Compound, Symmetry, System, measured, Theory, Remark, Result
BaZn2PtAu, I4mm, -, -, optB88-vdW, -, density of states within about 0.2 eV of the Fermi level 0.420 states/eV per atom
C6H5IN2, P-1, at 4 GPa, -, HSE06+D3, -, volume 10.8 Å³/atom
zircon scandium vanadate, -, -, "optical gap 3.49 eV (77 K, lowest band of the luminescence excitation spectrum)", DD-RSH-CAM, -, computed band gap 5.45 eV
Hg2CdSeS2, Cmc2_1, conduction electrons, -, r2SCAN with spin–orbit coupling, "The undoped crystal's own electrons and holes change the coefficient by 10 μV/K or more up to 10¹⁸ per cm³ at 600 K and up to 10¹⁸ at 900 K, and the second set's often at heavier doping and lower temperature too. Those values hang on the gap, and on giving electrons and holes the same relaxation time. r2SCAN usually makes a gap too narrow. HSE06 gives these bands a gap of 0.79 eV", Seebeck coefficient at 900 K (doping 1e+18 per cm³) -143 μV/K; Seebeck coefficient at 900 K (doping 1e+19 per cm³) -125 μV/K
Mg2CoTa2O8, C2/c, -, -, r2SCAN+U, -, energy above hull 17 meV/atom; density 6.87 g/cm³; formation energy with spin-orbit coupling -2.891 eV/atom
AuSbF6, P-1, -, -, r²SCAN, -, bulk over shear modulus 3.10; longitudinal sound speed 2.04 km/s; transverse sound speed 0.97 km/s; mean sound speed 1.09 km/s; Debye temperature 128 K; minimum lattice thermal conductivity 0.34 W/(m K)
V2InN, P6_3/mmc, on the lattice of Ti2InN, -, PBEsol+DMFT, -, largest lasting moment of a d shell in the paramagnet 0.439 μB; largest instantaneous moment of a d shell 1.916 μB; mass enhancement of the quasiparticles 1.486
Cs3Ag4Cl9, R-3m, -, -, r2SCAN+rVV10, -, volume 26.9 Å³/atom
Sr2Al6O11, Pnnm, "(010) surface, ending in 2 Al over O, from the bulk band edges", -, HSE06, -, surface electron affinity 1.48 eV
Ag2MnSnBr6, R-3, -, -, r2SCAN+U+rVV10, -, distance to the next valence band of its spin 0.01 eV
CsSnH, P2_1/m, -, -, r2SCAN+rVV10, -, mean Bader basin volume (Cs) 43.1 Å³; mean Bader basin volume (Sn) 43.8 Å³; mean Bader basin volume (H) 11.3 Å³
HfMoB4, Immm, -, -, r²SCAN, -, "density of states within about 0.2 eV of the Fermi level 0.250 states/eV per atom; Drude plasma energy (mean over directions) 6.355 eV; resistivity times mean free path, ρλ (mean over directions) 9.603 10⁻¹⁶ Ω m²"
La2CoO5, P1, -, -, r2SCAN+U shifted to the HSE06 gap, -, computed onset above band gap 0.04 eV; onset of direct absorption at 10 per μm 1.82 eV; direct absorption at 589 nm 18 per μm; efficiency of an ideal solar cell 0.5 μm thick by direct absorption 27.9 %
SrPb2Te3, P-3m1, -, -, PET-OMat-S (machine-learned potential), -, elastic constant C44 30.70 GPa; Poisson's ratio (Hill average) 0.273; longitudinal speed of sound in a polycrystal 3.072 km/s; transverse speed of sound in a polycrystal 1.718 km/s; elastic Debye temperature 171.7 K
tantalum oxytrifluoride, Cmcm, -, -, r2SCAN+rVV10 and r2SCAN, -, electron Frohlich coupling 3.83; electron polaron binding 240 meV; hole Frohlich coupling 5.65; mean longitudinal polar phonon 61 meV
KCaScCl6, P-31c, -, -, r2SCAN+rVV10 shifted to the HSE06 gap, -, onset of direct absorption at 1 per μm 5.85 eV; computed onset above band gap 0.02 eV; onset of direct absorption at 10 per μm 5.86 eV; direct absorption at 589 nm 0.00 per μm; efficiency of an ideal solar cell 0.5 μm thick by direct absorption 0.0 %
BaSrCaSeO6, F-43m, conduction electrons, -, HSE06 with spin–orbit coupling, -, Seebeck coefficient at 300 K (doping 1e+18 per cm³) -405 μV/K; Seebeck coefficient at 300 K (doping 1e+19 per cm³) -214 μV/K; Seebeck coefficient at 300 K (doping 1e+20 per cm³) -70 μV/K; Seebeck coefficient at 300 K (doping 1e+21 per cm³) -43 μV/K
ZrPd7Ge2, I4/mmm, -, -, r²SCAN, -, resistivity times mean free path along worst axis 33.5 ×10⁻¹⁶ Ω m²
La3BiO4Se3, Amm2, -, -, r²SCAN, -, percent change of axes for 1 percent of volume (a) 0.36; percent change of axes for 1 percent of volume (b) 0.22; percent change of axes for 1 percent of volume (c) 0.42
Zr2Ni2Si3, Cmcm, -, -, r²SCAN, -, reflectance (450 nm) 47 %; reflectance (550 nm) 52 %; reflectance (633 nm) 54 %; reflectance (650 nm) 54 %
Y3GaO6, Cmc2_1, -, -, SevenNet-l3i5 (machine-learned potential), -, lowest optical phonon at the zone centre (negative if imaginary) 87.04 cm⁻¹
Ti(10-11) grown on MgB9N(0001), -, -, -, r2SCAN+rVV10, -, shortest distance across 2.18 Å; interface dipole 0.26 eV
ZnTe(001)–Ti3Pt interface, -, -, -, r2SCAN with HSE06 band edges, this method failed its lab check, electron barrier 1.26 eV; hole barrier 0.70 eV
monolayer PtS2 on Ru(10-11), -, -, -, r2SCAN+rVV10 with HSE06 band edges, "the sheet didn't stay whole; this method failed a lab check: a barrier's change between two contacts, against spectra", electron barrier 1.36 eV; hole barrier 1.29 eV